Simulation summary

PBEsol+DMFT gives tetragonal Ti$_{4}$MnPd$_{3}$ (space group P4/mmm, #123) a calculated bandgap energy of 0.0 eV.
r²SCAN+rVV10 gives RbPO3 (space group P21/c) a calculated bandgap energy of 6.1 eV.
revPBE0 predicts that monoclinic Cs$_{2}$PbZn$_{2}$S$_{4}$ (space group C2/m, #12) has a calculated bandgap energy of 3.1 eV.
HSEsol gives cubic La$_{3}$Cu$_{3}$Bi$_{4}$ (space group I-43d, #220) a calculated bandgap energy of 0.5 eV.
N12 gives hexagonal Ba$_{5}$Ga$_{5}$Si (space group P-6m2, #187) a calculated bandgap energy of 0.0 eV.
HSE06+D3(BJ) gives monoclinic Al$_{2}$TeS (space group C2/m, #12) a calculated bandgap energy of 1.5 eV.
Experimentally, unstrained Mo3Al (A15, Pm-3n) has a band gap of 0 eV (a metal, no gap). PBEsol predicts that orthorhombic Mo$_{3}$Al (space group Cmcm, #63) (on the lattice of Ta3Al) has a calculated bandgap energy of 0.0 eV.
r2SCAN gives orthorhombic Hf$_{5}$ZrC$_{2}$P$_{2}$ (space group Amm2, #38) a calculated bandgap energy of 0.0 eV.
HSE06 predicts that wolframite InNbO$_{4}$ has a calculated bandgap energy of 4.8 eV.
HSE03 predicts that cubic K$_{3}$VTe$_{4}$ (space group I-43m, #217) has a calculated bandgap energy of 1.2 eV.
r2SCAN gives orthorhombic SrTaS$_{3}$ (space group Pnma, #62) a calculated bandgap energy of 0.0 eV.
MVS predicts that monoclinic HfZr$_{2}$PtS$_{8}$ (space group C2/m, #12) has a calculated bandgap energy of 0.8 eV.
HSE06 gives rhombohedral Sn$_{2}$Ge$_{2}$STe$_{3}$ (space group R3m, #160) (+3% biaxial strain in the (0001) plane) a calculated bandgap energy of 0.8 eV.
BLYP predicts that Mo2CrMn3 (space group R-3m) (+1% biaxial strain in the (0001) plane, other dimensions held) has a calculated bandgap energy of 0.0 eV.
r2SCAN gives monoclinic BaCuGaP$_{2}$ (space group P2$_{1}$/c, #14) a calculated bandgap energy of 0.2 eV.
HSE06 gives PbFCl-type CaBrF a calculated bandgap energy of 6.6 eV.
PBEsol+SOC predicts that rhombohedral FeCl$_{2}$F$_{6}$ (space group R-3, #148) has a calculated bandgap energy of 0.0 eV.
Experimentally, unstrained MgGeO3 (Pbca) has an optical gap of 5.68 eV (polycrystal, 295 K, diffuse reflectance). LDA+U gives monoclinic MgGeO$_{3}$ (space group C2/m, #12) (on the lattice of MgSiO3) a calculated bandgap energy of 3.3 eV.
HSE06 predicts that tetragonal Ti$_{2}$AuZn (space group I4/mmm, #139) (on the lattice of Ti2PdZn) has a calculated bandgap energy of 0.0 eV.
HSE06 gives orthorhombic InAlCl$_{4}$ (space group P2$_{1}$2$_{1}$2$_{1}$, #19) a calculated bandgap energy of 5.0 eV.
HSE06+D3 predicts that Ca4HfN4 (space group P-1) has a calculated bandgap energy of 2.3 eV.
r2SCAN predicts that orthorhombic Mg$_{5}$TiIr$_{6}$ (space group Immm, #71) has a calculated bandgap energy of 0.0 eV.
r2SCAN predicts that Ba4MgZn (space group P4/mmm) has a calculated bandgap energy of 0.0 eV.
HSE06 gives orthorhombic CeHf$_{2}$MoO$_{8}$ (space group Cmmm, #65) a calculated bandgap energy of 1.7 eV.
As measured, FeP2 (Pnnm) has a band gap of 0.37 eV. DD-r²SCANH gives zuktamrurite (FeP$_{2}$) a calculated bandgap energy of 1.1 eV.
As measured, RbI (Fm-3m) has a band gap of 6.1 eV (rocksalt). G0W0 from PBE predicts that rock-salt RbI (space group Fm-3m, #225) (on the r2SCAN+rVV10 structure) has a calculated bandgap energy of 6.2 eV.
HSE06 gives rhombohedral NbHTeSe (space group R3m, #160) a calculated bandgap energy of 1.6 eV.
Experiment gives K3SmGa3B12S12I (P6322) an optical gap of 2.35 eV (diffuse reflectance). HSE06+D3 gives hexagonal K$_{3}$SmGa$_{3}$B$_{12}$S$_{12}$I (space group P6$_{3}$22, #182) (remark: 4f levels left out) a calculated bandgap energy of 3.5 eV.
HSE06 predicts that monoclinic Sc$_{6}$P$_{2}$Se$_{3}$S (space group C2/m, #12) has a calculated bandgap energy of 0.0 eV.
HISS predicts that tetragonal Cd$_{4}$Ag$_{4}$Bi$_{3}$Sb (space group I4mm, #107) has a calculated bandgap energy of 0.0 eV.
r²SCAN+rVV10 gives KLi2NpBr6 (space group R3) a calculated bandgap energy of 2.0 eV.
r2SCAN gives monoclinic La$_{4}$Gd$_{12}$Al$_{16}$O$_{47}$ (space group Pm, #6) a calculated bandgap energy of 1.6 eV.